Simulation summary

- RbLiNbF6 (P-31c): HSE06 computed minimum vertical gap between the valence and conduction bands 2.44 eV
- Rb2GdErS4 (P-3m1): HSE06 (remark: 4f levels left out) computed minimum vertical gap between the valence and conduction bands 3.25 eV
- BaLaFeNbO6 (I-4): HSE06 computed minimum vertical gap between the valence and conduction bands 2.48 eV
- Ruddlesden-Popper O4Sr2Ti, on the r2SCAN structure: HSE06 with spin-orbit coupling computed minimum vertical gap between the valence and conduction bands 3.69 eV
- BaCuLa2O5 (I4/mcm, no. 140): HSE06 computed minimum vertical gap between the valence and conduction bands 2.62 eV
- K2Pb2S2Te (C2/m, no. 12): HSE06 computed minimum vertical gap between the valence and conduction bands 1.46 eV, computed band gap including spin-orbit coupling 1.01 eV, computed minimum direct band gap with spin-orbit coupling 1.01 eV
- AgGe2SbTe4 (R3m, no. 160): HSE06 computed minimum vertical gap between the valence and conduction bands 0.90 eV
- Ag2Bi2CaSr (P3m1, no. 156): HSE06 computed minimum vertical gap between the valence and conduction bands 0.13 eV, computed band gap including spin-orbit coupling 0.00 eV
- cubic antiperovskite BiCa3N: r2SCAN computed minimum vertical gap between the valence and conduction bands 0.74 eV
- Ba2ClISe (P3m1, no. 156): HSE06 computed minimum vertical gap between the valence and conduction bands 3.98 eV, computed band gap including spin-orbit coupling 3.87 eV, computed minimum direct band gap with spin-orbit coupling 3.92 eV
- Cs2ZnGe3S8 (P21/c), on the r2SCAN+rVV10 structure: G₀W₀@r2SCAN, plus r2SCAN's shift by spin-orbit coupling (remark: it relaxed far from the starting structure) computed minimum vertical gap between the valence and conduction bands 4.01 eV
- Cu2F8NaRb (I-4, no. 82): HSE06 computed minimum vertical gap between the valence and conduction bands 3.73 eV, computed band gap including spin-orbit coupling 3.55 eV
- double perovskite Ba2O6ReZn: r2SCAN computed minimum vertical gap between the valence and conduction bands 0.18 eV, computed band gap including spin-orbit coupling 0.12 eV
- Al3SbTe3 (Amm2, no. 38): HSE06 computed minimum vertical gap between the valence and conduction bands 1.41 eV
- LaCoTeO6 (P312): GW (G₀W₀@r2SCAN) computed minimum vertical gap between the valence and conduction bands 3.53 eV, QP renormalization factor Z_VBM 0.70, Z(CBM) 0.71, computed band gap including spin-orbit coupling 3.50 eV, computed minimum direct band gap with spin-orbit coupling 3.50 eV
- Cu2WO4 (P-1): HSE06 computed minimum vertical gap between the valence and conduction bands 2.35 eV, computed band gap including spin-orbit coupling 2.29 eV, computed minimum direct band gap with spin-orbit coupling 2.29 eV [experimental value: Cu2WO4 (P1): band gap = 1.97 eV (powder, diffuse reflectance)]
- K3Mo2NaO8 (P-3m1, no. 164): HSE06 computed minimum vertical gap between the valence and conduction bands 6.08 eV, computed band gap including spin-orbit coupling 6.05 eV
- α-GeSe (Pnma, no. 62), on the r2SCAN+rVV10 structure: HSE06 with spin-orbit coupling computed minimum vertical gap between the valence and conduction bands 1.33 eV [experimental value: smallest direct gap = 1.21 eV (orthorhombic layered, 300 K, photoreflectance)]
- Ca3CdON2 (P4/mmm): HSE06 computed minimum vertical gap between the valence and conduction bands 1.72 eV, computed band gap including spin-orbit coupling 0.65 eV
- ZnZrO3 (R-3): HSE06 computed minimum vertical gap between the valence and conduction bands 5.69 eV
- C5H11F4N2P (P-1, no. 2): r2SCAN+rVV10 computed minimum vertical gap between the valence and conduction bands 3.97 eV
- KPuSnCl6 (P42nm): r2SCAN+U computed minimum vertical gap between the valence and conduction bands 1.97 eV, computed band gap including spin-orbit coupling 1.81 eV
- C6H10CuLi2O11 (P-1): r2SCAN+rVV10 computed minimum vertical gap between the valence and conduction bands 2.04 eV
- C2H5LiS (P2_1/c, no. 14): HSE06 computed minimum vertical gap between the valence and conduction bands 4.65 eV, computed band gap including spin-orbit coupling 4.48 eV